{"compound": "FeGe₂", "space_group": "I4/mcm", "system": "under uniaxial strain of -1.5% in the [001] direction", "method": "DFT-r2SCAN", "mean ε_trans [%]": 0.250}
{"compound": "HgZnSe (Hg content 18.75%)/GaAsP (P content 37.5%) heterojunction on GaAs(110)", "method": "HSE06 with spin–orbit coupling", "band offset VBM(Hg₀.₁₈₇₅Zn₀.₈₁₂₅Se) − VBM(GaAs₀.₆₂₅P₀.₃₇₅) [eV]": -0.491, "calculated band gap Eg of Hg₀.₁₈₇₅Zn₀.₈₁₂₅Se [eV]": 1.664, "calculated band gap Eg of GaAs₀.₆₂₅P₀.₃₇₅ [eV]": 1.548}
{"compound": "TiRh", "space_group": "Cmcm", "measured": "TiRh (P4/mmm): volume = 14.60 Å³/atom (diffraction)", "method": "MACE-MPA-0 (machine-learned potential)", "cell volume per atom [A^3/atom]": 15.1}
{"compound": "Ag3Sc3TiS8", "space_group": "R-3m", "system": "holes", "method": "r2SCAN with spin–orbit coupling", "remark": "The undoped crystal's own electrons and holes change the coefficient by 10 μV/K or more up to 10¹⁹ per cm³ at 900 K, and the second set's often at heavier doping and lower temperature too. Those values hang on the gap, and on giving electrons and holes the same relaxation time. r2SCAN usually makes a gap too narrow. HSE06 gives these bands a gap of 1.61 eV", "thermoelectric power at 900 K and a carrier density of 1e+18 cm⁻³ [μV K⁻¹]": 432, "thermoelectric power at 900 K and a carrier density of 1e+19 cm⁻³ [μV K⁻¹]": 517, "thermoelectric power at 900 K and a carrier density of 1e+20 cm⁻³ [μV K⁻¹]": 347, "thermoelectric power at 900 K and a carrier density of 1e+21 cm⁻³ [μV K⁻¹]": 152}